hybrid DFT (HSE06) run on TlCaGaO4 in Cmcm finished: calculated VBM–CBM gap = 2.21 eV
hybrid DFT (HSE06) run on MgMn3Br8 in R-3m finished: calculated VBM–CBM gap = 4.29 eV
hybrid DFT (HSE06) run on Al3.778Bi0.222C3 in R-3m, random-alloy phase (remark: The cell didn't keep the structure that is given, since its atoms moved up to 1.0 Å from their sites, so its values are those of a distorted form) finished: calculated VBM–CBM gap = 1.38 eV
DFT (r2SCAN) run on InAl11O17 in P63/mmc finished: calculated VBM–CBM gap = 4.05 eV
DFT (PBEsol) run on aluminum diboride in P6/mmm, -0.5% uniaxial strain along [0001] finished: calculated VBM–CBM gap = 0.00 eV
hybrid DFT (HSE06) run on Cs2LiAlBi2 in Ibam finished: calculated VBM–CBM gap = 1.30 eV
hybrid DFT (HSE06) run on LiMnCl4 in P-1 finished: calculated VBM–CBM gap = 2.39 eV
HSEsol run on Cd31GeSe24S8 in Cm finished: calculated VBM–CBM gap = 1.05 eV
hybrid DFT (HSE06) run on CsCeHgTe3 in Cmcm finished: calculated VBM–CBM gap = 1.87 eV
an optimally tuned hybrid with spin-orbit coupling run on KSnAs in P63mc finished: calculated VBM–CBM gap = 1.02 eV [experiment: band gap = 0.65 eV (powder, diffuse reflectance)]
hybrid DFT (HSE06) run on ZrTiRu2Rh2Al2 in P-4m2 finished: calculated VBM–CBM gap = 0.36 eV
hybrid DFT (HSE06) run on Ga2AlSe2S2 in Pnnm finished: calculated VBM–CBM gap = 2.51 eV